Simulation summary

Ba8IrPt3 (R-3m) by r²SCAN+rVV10 => hull distance 21 meV atom⁻¹, crystal binding energy relative to isolated atoms 4.19 eV atom⁻¹, N(E_F) 0.47 per eV per atom, γ_band 13.3 mJ/(mol K²), ρ_calc 5.94 g/cm3, ΔE_f with SOC -0.490 eV atom⁻¹
Ca₂C₂H (C2/c) by DFT (r2SCAN) => hull distance 121 meV atom⁻¹, crystal binding energy relative to isolated atoms 4.61 eV atom⁻¹, N(E_F) 0.35 per eV per atom, γ_band 4.10 mJ/(mol K²), ρ_calc 2.03 g/cm3
Sn₃Mg₆Ba₂ (P6̄2m) by DFT (r2SCAN) => hull distance 28 meV atom⁻¹, crystal binding energy relative to isolated atoms 2.62 eV atom⁻¹, N(E_F) 0.34 per eV per atom, γ_band 8.7 mJ/(mol K²), ρ_calc 3.94 g/cm3, ΔE_f with SOC -0.429 eV atom⁻¹
GaFe₂Si (Pm3̄m) by DFT (r2SCAN) => hull distance 150 meV atom⁻¹, crystal binding energy relative to isolated atoms 4.26 eV atom⁻¹, N(E_F) 0.69 per eV per atom, γ_band 6.56 mJ/(mol K²), ρ_calc 8.00 g/cm3
GaZnSr (P6̄m2) by DFT (r2SCAN) => hull distance 14 meV atom⁻¹, crystal binding energy relative to isolated atoms 2.45 eV atom⁻¹, N(E_F) 0.60 per eV per atom, γ_band 4.20 mJ/(mol K²), ρ_calc 4.95 g/cm3
Al₂Zn₃Cu₄ (P3̄m1) by DFT (r2SCAN) => hull distance 36 meV atom⁻¹, crystal binding energy relative to isolated atoms 3.16 eV atom⁻¹, N(E_F) 0.15 per eV per atom, γ_band 3.24 mJ/(mol K²), ρ_calc 7.28 g/cm3
HfAgAu2 (Pmmn) by DFT (r2SCAN) => hull distance 52 meV atom⁻¹, crystal binding energy relative to isolated atoms 4.41 eV atom⁻¹, N(E_F) 0.41 per eV per atom, γ_band 3.84 mJ/(mol K²), ρ_calc 15.72 g/cm3, ΔE_f with SOC -0.416 eV atom⁻¹
In₃Pd₂Ba₂ (C2/m) by DFT (r2SCAN) => hull distance 34 meV atom⁻¹, crystal binding energy relative to isolated atoms 3.43 eV atom⁻¹, N(E_F) 0.53 per eV per atom, γ_band 8.82 mJ/(mol K²), ρ_calc 7.16 g/cm3
W₁₄VTa (Cmmm) by DFT (r2SCAN) => hull distance 9 meV atom⁻¹, crystal binding energy relative to isolated atoms 7.81 eV atom⁻¹, N(E_F) 0.36 per eV per atom, γ_band 13.4 mJ/(mol K²), ρ_calc 18.37 g/cm3, ΔE_f with SOC -0.046 eV atom⁻¹
Au₂RhTa (Pmma) by DFT (r2SCAN) => hull distance 45 meV atom⁻¹, crystal binding energy relative to isolated atoms 5.31 eV atom⁻¹, N(E_F) 0.29 per eV per atom, γ_band 2.72 mJ/(mol K²), ρ_calc 16.78 g/cm3, ΔE_f with SOC -0.262 eV atom⁻¹
OsAg₂CsBr₈ (P1̄) by r²SCAN+rVV10 => hull distance 42 meV atom⁻¹, crystal binding energy relative to isolated atoms 2.89 eV atom⁻¹, N(E_F) 0.35 per eV per atom, γ_band 10.1 mJ/(mol K²), ρ_calc 5.40 g/cm3, ΔE_f with SOC -0.593 eV atom⁻¹
MnHfP (P6̄2m) by DFT (r2SCAN) => hull distance 39 meV atom⁻¹, crystal binding energy relative to isolated atoms 5.33 eV atom⁻¹, N(E_F) 0.43 per eV per atom, γ_band 3.00 mJ/(mol K²), ρ_calc 10.13 g/cm3, ΔE_f with SOC -1.005 eV atom⁻¹
Ni₄ZrSc₂Ge₂Si₂ (Immm) by DFT (r2SCAN) => hull distance 70 meV atom⁻¹, crystal binding energy relative to isolated atoms 5.28 eV atom⁻¹, N(E_F) 0.65 per eV per atom, γ_band 16.9 mJ/(mol K²), ρ_calc 6.42 g/cm3
TiCrNa₂Se₄ (P2/m) by DFT (r2SCAN) => hull distance 13 meV atom⁻¹, crystal binding energy relative to isolated atoms 3.79 eV atom⁻¹, N(E_F) 0.28 per eV per atom, γ_band 5.20 mJ/(mol K²), ρ_calc 4.53 g/cm3
Al₃Hf₂Ge₃ (P4̄m2) by DFT (r2SCAN) => hull distance 78 meV atom⁻¹, crystal binding energy relative to isolated atoms 4.72 eV atom⁻¹, N(E_F) 0.40 per eV per atom, γ_band 7.52 mJ/(mol K²), ρ_calc 8.00 g/cm3, ΔE_f with SOC -0.327 eV atom⁻¹
PtBaSb (P6̄m2) by r²SCAN+rVV10 => hull distance 0.0 meV atom⁻¹, crystal binding energy relative to isolated atoms 4.79 eV atom⁻¹, N(E_F) 0.60 per eV per atom, γ_band 4.26 mJ/(mol K²), ρ_calc 8.57 g/cm3, ΔE_f with SOC -1.042 eV atom⁻¹; vs experimental value: Sommerfeld coefficient = 6.87 mJ/(mol K²) (by heat capacity, on single crystals)
In₂Zr (I4₁/amd) by DFT (r2SCAN) => hull distance 0.0 meV atom⁻¹, crystal binding energy relative to isolated atoms 3.90 eV atom⁻¹, N(E_F) 0.32 per eV per atom, γ_band 2.22 mJ/(mol K²), ρ_calc 8.02 g/cm3
Zn₁₀Ag₂Mg (Fmmm) by DFT (r2SCAN) => hull distance 71 meV atom⁻¹, crystal binding energy relative to isolated atoms 1.70 eV atom⁻¹, N(E_F) 0.25 per eV per atom, γ_band 7.8 mJ/(mol K²), ρ_calc 7.23 g/cm3
Zn₄La₃Ca (P4/mmm) by DFT (r2SCAN) => hull distance 11 meV atom⁻¹, crystal binding energy relative to isolated atoms 2.78 eV atom⁻¹, N(E_F) 0.68 per eV per atom, γ_band 12.80 mJ/(mol K²), ρ_calc 5.73 g/cm3
bcc elemental thallium (Tl) by DFT (r2SCAN) => hull distance 5 meV atom⁻¹, crystal binding energy relative to isolated atoms 2.08 eV atom⁻¹, N(E_F) 0.44 per eV per atom, γ_band 1.05 mJ/(mol K²), ρ_calc 11.28 g/cm3, ΔE_f with SOC 0.005 eV atom⁻¹; vs experimental value: density = 11.54 g/cm³ (β); Tl (P63/mmc): cohesive energy = 182.21 kJ/mol (atomisation enthalpy at 298 K, vapor pressure); Tl (α, A3, P63/mmc): Sommerfeld coefficient = 1.47 mJ/(mol K²)
RuNi₂Ta (P4/mmm) by DFT (r2SCAN) => hull distance 0.0 meV atom⁻¹, crystal binding energy relative to isolated atoms 6.21 eV atom⁻¹, N(E_F) 0.64 per eV per atom, γ_band 6.08 mJ/(mol K²), ρ_calc 12.87 g/cm3, ΔE_f with SOC -0.324 eV atom⁻¹
Ce2BeSiC (P21/m) by DFT (r2SCAN) => hull distance 0.0 meV atom⁻¹, crystal binding energy relative to isolated atoms 5.31 eV atom⁻¹, N(E_F) 1.08 per eV per atom, γ_band 12.70 mJ/(mol K²), ρ_calc 5.63 g/cm3
AgPd₆Ta (P4/mmm) by DFT (r2SCAN) => hull distance 0.0 meV atom⁻¹, crystal binding energy relative to isolated atoms 4.76 eV atom⁻¹, N(E_F) 0.58 per eV per atom, γ_band 11.04 mJ/(mol K²), ρ_calc 12.54 g/cm3, ΔE_f with SOC -0.333 eV atom⁻¹
Ta2BP (P63/mmc) by DFT (r2SCAN) => hull distance 22 meV atom⁻¹, crystal binding energy relative to isolated atoms 7.31 eV atom⁻¹, N(E_F) 0.21 per eV per atom, γ_band 1.96 mJ/(mol K²), ρ_calc 12 g/cm3, ΔE_f with SOC -0.935 eV atom⁻¹
GaCoSc (C2/m) by DFT (r2SCAN) => hull distance 58 meV atom⁻¹, crystal binding energy relative to isolated atoms 4.32 eV atom⁻¹, N(E_F) 0.46 per eV per atom, γ_band 3.21 mJ/(mol K²), ρ_calc 6.06 g/cm3
Bi₂Pd₇SrP₂ (C2/m) by DFT (r2SCAN) => hull distance 101 meV atom⁻¹, crystal binding energy relative to isolated atoms 4.00 eV atom⁻¹, N(E_F) 0.40 per eV per atom, γ_band 11.3 mJ/(mol K²), ρ_calc 9.23 g/cm3, ΔE_f with SOC -0.484 eV atom⁻¹
Al₄PtIrY₂ (Amm2) by DFT (r2SCAN) => hull distance 29 meV atom⁻¹, crystal binding energy relative to isolated atoms 5.43 eV atom⁻¹, N(E_F) 0.54 per eV per atom, γ_band 10.16 mJ/(mol K²), ρ_calc 7.32 g/cm3, ΔE_f with SOC -1.002 eV atom⁻¹
Zr₄YS₈ (R3̄m) by DFT (r2SCAN) => hull distance 7 meV atom⁻¹, crystal binding energy relative to isolated atoms 5.84 eV atom⁻¹, N(E_F) 0.32 per eV per atom, γ_band 9.9 mJ/(mol K²), ρ_calc 4.00 g/cm3
AuCoMg₂N (P4/mmm) by DFT (r2SCAN) => hull distance 143 meV atom⁻¹, crystal binding energy relative to isolated atoms 3.73 eV atom⁻¹, N(E_F) 0.24 per eV per atom, γ_band 2.85 mJ/(mol K²), ρ_calc 7.75 g/cm3, ΔE_f with SOC -0.466 eV atom⁻¹
InZn₂La (Cmcm) by DFT (r2SCAN) => hull distance 14 meV atom⁻¹, crystal binding energy relative to isolated atoms 2.81 eV atom⁻¹, N(E_F) 0.36 per eV per atom, γ_band 3.36 mJ/(mol K²), ρ_calc 7.18 g/cm3
AgVTi (I4/mmm) by DFT (r2SCAN) => hull distance 111 meV atom⁻¹, crystal binding energy relative to isolated atoms 4.00 eV atom⁻¹, N(E_F) 0.83 per eV per atom, γ_band 5.85 mJ/(mol K²), ρ_calc 6.84 g/cm3
Sc4Pd2Cu (R-3m) by DFT (r2SCAN) => hull distance 78 meV atom⁻¹, crystal binding energy relative to isolated atoms 4.57 eV atom⁻¹, N(E_F) 0.70 per eV per atom, γ_band 11.55 mJ/(mol K²), ρ_calc 5.55 g/cm3